Calculated properties

We ran r²SCAN and HSE06 on Cr1 N2 Sc1 (R-3m) and found that its static dielectric constant ε_0 is 21.8.
We ran r2SCAN on LuAlO3 (Pnma) and found that its static dielectric constant ε_0 is 15.6. In the lab, LuAlO3 (orthorhombic, Pnma) shows a static permittivity of 12 (film, accumulation capacitance).
We ran r2SCAN on Mg2 N2 Zn1 (C2/m) and found that its static dielectric constant ε_0 is 11.2.
We ran r2SCAN on Mg6SiO8 (Fm-3m) and found that its static dielectric constant ε_0 is 8.3.
When Cl6 Cs2 Na1 V1 (Fm-3m) is calculated with r²SCAN+U+rVV10 and HSE06, the static dielectric constant ε_0 is 6.1.
When Cr1 Mo1 O7 V1 (P-1) is calculated with r²SCAN+U and HSE06, the static dielectric constant ε_0 is 8.0.
When In2O3 (R-3) (+0.75% shear strain between [11-20] and [1-100]) is calculated with r2SCAN, the static dielectric constant ε_0 is 11.3.
We ran r2SCAN on Hf1 O4 Zr1 (P-4m2) and found that its static dielectric constant ε_0 is 74.9. Measurements on Hf0.5Zr0.5O2 (ferroelectric orthorhombic, Pca21) find a static permittivity of 40 (film, 10 nm, C-V measurement).
We ran LDA on Y3Al5O12 garnet and found that its static dielectric constant ε_0 is 11.1. When it is measured, the static permittivity is 10.6 (garnet).
When La2CN2O2 (P-3m1) is calculated with r2SCAN, the static dielectric constant ε_0 is 13.1.
We ran BLYP on rock-salt BaSe (Fm-3m) and found that its static dielectric constant ε_0 is 14.9. In experiments on it, the static permittivity is 10.7.
When Ge2 O6 Ti1 (C2/c) is calculated with r2SCAN, the static dielectric constant ε_0 is 10.6.
When InVO4 (I41/amd) is calculated with r2SCAN, the static dielectric constant ε_0 is 20.3.
When Al2 F2 K2 O3 (C2/m) is calculated with r2SCAN, the static dielectric constant ε_0 is 7.7.
We ran PBE+D3 on chalcopyrite ZnSiAs2 and found that its static dielectric constant ε_0 is 14.2.
When apatite-type Ba5Mn3O12F is calculated with r²SCAN+U and HSE06, the static dielectric constant ε_0 is 11.5.
When lithium niobate-type MgTiO3 (+2% axial strain along [11-20] at fixed cross-section) is calculated with PBEsol, the static dielectric constant ε_0 is 24.6. In experiments on unstrained MgTiO3 (R-3), the static permittivity is 17.
We ran PBEsol on Ni1 O6 S1 Sr1 (P312) (remark: doubtful) and found that its static dielectric constant ε_0 is 11.7.
When Ba2ZnF6 (Cmce) is calculated with r2SCAN, the static dielectric constant ε_0 is 12.5.
We ran r²SCAN+U and HSE06 on Ag2 Cu1 Mn1 O4 (P2/m) and found that its static dielectric constant ε_0 is 11.2.
When B12 Br1 Cs3 H12 (R-3m) is calculated with r2SCAN, the static dielectric constant ε_0 is 5.4.
We ran PBEsol on MgZn3Te4 (P-43m) and found that its static dielectric constant ε_0 is 10.6.
When Ca6 Ge1 O8 (Fm-3m) is calculated with r2SCAN, the static dielectric constant ε_0 is 11.6.
When Al3 Ga1 N4 (P-43m) is calculated with PBEsol, the static dielectric constant ε_0 is 8.9.
We ran r2SCAN on Ca4 O20 Si4 Ti3 Zr1 (P-1) and found that its static dielectric constant ε_0 is 27.1.
We ran r2SCAN on Ba4TeSe3 (R-3m) and found that its static dielectric constant ε_0 is 12.2.
We ran r2SCAN on Li6 S2 Se1 (I4/mmm) (+1.5% biaxial (001) strain at constant perpendicular cell length) and found that its static dielectric constant ε_0 is 7.8.
When Cd3 Mg1 S1 Se1 Te2 (Pm) is calculated with PBEsol (remark: doubtful), the static dielectric constant ε_0 is 10.1.
When Ca1 Cs1 P1 (P4/nmm) (+1% biaxial (001) strain at constant perpendicular cell length) is calculated with PBEsol, the static dielectric constant ε_0 is 13.5.
When LiZnN (F-43m) is calculated with r2SCAN, the static dielectric constant ε_0 is 14.6.
When Cl4 Cu1 Li3 (R3m) is calculated with PBEsol, the static dielectric constant ε_0 is 5.1.
When F1 Mn2 O4 P1 (C2/c) is calculated with r²SCAN+U and HSE06, the static dielectric constant ε_0 is 14.7.